Simulation summary

- SbNS2Cl6 [Immm], at 0.5 GPa: rVV10 calculated lowest direct band-gap energy E_dir 0.883 eV
- Sc4GeO8(100) [C2/m], 10.1 Å thick layer: r2SCAN+D3(BJ) calculated lowest direct band-gap energy E_dir 4.584 eV
- scheelite-type VLuO4: DD-RSH-CAM+SOC calculated lowest direct band-gap energy E_dir 5.534 eV [experimental value: VLuO4 (I41/amd): optical gap = 3.76 eV (at an unstated temperature, by optical absorption, on a single crystal)]
- Ba4Hf3S10 [I4/mmm]: hybrid DFT (HSE06) calculated lowest direct band-gap energy E_dir 1.796 eV
- antiperovskite SnCa3O: PBE0 calculated lowest direct band-gap energy E_dir 1.102 eV
- NbLu2LiO6 [P21/c], (010) biaxial strain, ε = +0.8%: hybrid DFT (HSE06) calculated lowest direct band-gap energy E_dir 5.316 eV, energy relative to the unstrained structure 0.746 meV/atom, mean in-plane normal stress in the tension-positive convention 1.283 GPa
- Cs2PdS2 [Cmc21], -3.6% biaxial strain in the (100) plane, other dimensions held: evGW0@r2SCAN calculated lowest direct band-gap energy E_dir 2.968 eV
- MgRb2H4 [I4/mmm], in the Cs2MgH4 lattice: TASK calculated lowest direct band-gap energy E_dir 5.938 eV